DFT results

We ran HSE06 on In2HfBr6 (space group Fm-3m) and found that its calculated E_g^dir is 3.95 eV.

When YNi2P2 (space group I4/mmm) is calculated with LAK, the density of states within about 0.2 eV of the Fermi energy is 0.284 states/eV per atom.

We ran PET-OMATPES, in a cluster expansion on structures that the potential relaxed and DFT didn't on ZrNiPt2 (space group P4/mmm) (pair: Ni Pt) and found that its order–disorder transition temperature from an MLIP-based cluster expansion is 460 K, its complete disordering temperature (MLIP-based cluster expansion) is 490 K, its antisite concentration at 1000 K from a cluster expansion fitted to a machine-learned potential is 66.7 % and its ordering energy ΔE_ord (CE trained on ML potential energies) is 25 meV/atom.

When ZnTe (zinc telluride) (space group P6_422) is calculated with r2SCAN+rVV10, the calculated Kane energy E_P of the lowest direct interband transition is 4.51 eV and the calculated absorption onset offset E_onset − E_g is 0.41 eV.

We ran r2SCAN+rVV10 on GdBrCl2 (space group Cmcm) (remark: the magnetic order is undecided) and found that its net magnetic moment μ is 1.75 μB/atom.

We ran r2SCAN on interstitial He in Ti4Nb3Al9 (space group P4/mmm) and found that its interstitial helium binding energy is -3.26 eV, its volume change on inserting one He atom is 7.8 Å^3 and its ΔM_tot of the cell on adding one He atom is 0.00 μ_B.

We ran r2SCAN+U on LiNiF4 (space group P2) and found that its cell volume per atom is 10.4 Å³/atom.

When RbGeBr3 (rubidium germanium bromide) (space group Pna2_1) is calculated with r2SCAN+rVV10, the enthalpy of formation is -1.19 eV/atom.

When Sr2ZrTiO6 (space group I4/m) is calculated with PBEsol, the total (electronic + ionic) dielectric constant is 79.3.

We ran r2SCAN on LiPd2AlO6 (space group C2/m) and found that its enthalpy of formation is -1.44 eV/atom.

When Hf2Li (space group I4/mmm) is calculated with RPBE, the calculated bandgap energy is 0.00 eV.

When the (001) face of FeB-type zirconium monosilicide (thickness t = 10.6 Å) is calculated with r2SCAN, the density of states within about 0.2 eV of the Fermi energy is 0.639 states/eV per atom.

We ran r2SCAN on Sc2BSi2 (space group I4/mmm) and found that its density ρ is 2.803 g/cm³, its mean nearest-neighbour (NN) spacing is 2.205 Å, its lattice parameter a is 3.823 Å, its unit cell dimension c is 12.72 Å and its average distance from the Si site to its first coordination shell is 1.896 Å.

When CsGaF3 (space group Fm-3m) is calculated with r2SCAN+rVV10, the density ρ is 4.93 g/cm³ and the atomization energy per atom is 4.10 eV/atom.

We ran PET-OMAD-S (machine-learned potential) on CuRu3Al2 (space group P-3m1) and found that its cell volume per atom is 12.9 Å³/atom.

We ran PET-MAD-S 1.6 (machine-learned potential) on AlBPSb (space group P3m1) and found that its Hill-averaged shear modulus G_H is 55.36 GPa, its Young's modulus (Voigt–Reuss–Hill average) is 136.9 GPa, its C11 is 171.7 GPa, its C12 is 50.63 GPa, its C13 is 29.65 GPa and its C33 is 217.0 GPa.

We ran PBEsol, fully quasi-harmonic on YAlGe (space group Cmcm) and found that its mean linear thermal expansion coefficient at 300 K (full QHA, PBEsol) is 13.2 10⁻⁶/K.

When TaWTi2 (space group F-43m) is calculated with SevenNet-l3i5 (machine-learned potential) (remark: without LO-TO splitting), the ω_max(Γ) is 217 cm⁻¹.

When antifluorite Na2S (space group Fm-3m) (+2% biaxial strain in the (001) plane) is calculated with PET-OMAD-S (machine-learned potential), the E(ε) − E(0) is 3.200 meV/atom and the avg. in-plane stress (+ = tension) is 1.132 GPa.

We ran r2SCAN on VP3 (space group Pnma) (spin-unpolarized) and found that its density ρ is 3.84 g/cm³, its atomization energy per atom is 4.08 eV/atom and its electronic DOS g(E_F) is 0.578 per eV per atom.

When VOCl2 (vanadium(IV) oxychloride) (space group Imm2) (double counting: following, kelvin: 600) is calculated with PBEsol+DMFT at 600 K, paramagnetic, the PM-phase electronic gap within DMFT is 0.8 eV, the largest dynamically screened local magnetic moment along a single axis in the paramagnetic phase (DMFT) is 1.1 μ_B and the largest instantaneous local magnetic moment along one axis from DMFT is 1.67 μ_B.

We ran SevenNet-l3i5+D3(BJ) (machine-learned potential) on a two-dimensional (2D) nanosheet of GaTeCl (space group Pnnm) (2-layer) and found that its cleaving energy is 0.23 J m-2.

We ran PBE on gamma-TiAl (space group P4/mmm) (at 4 GPa) and found that its lowest ω_opt(Γ) (< 0 if imaginary) is 275.4 cm⁻¹.

Experimentally, ZnSe (F-43m) has a volume of 22.76 Å³/atom (diffraction). When zinc blende ZnSe (space group F-43m) is calculated with LAK, the cell volume per atom is 23.8 Å³/atom.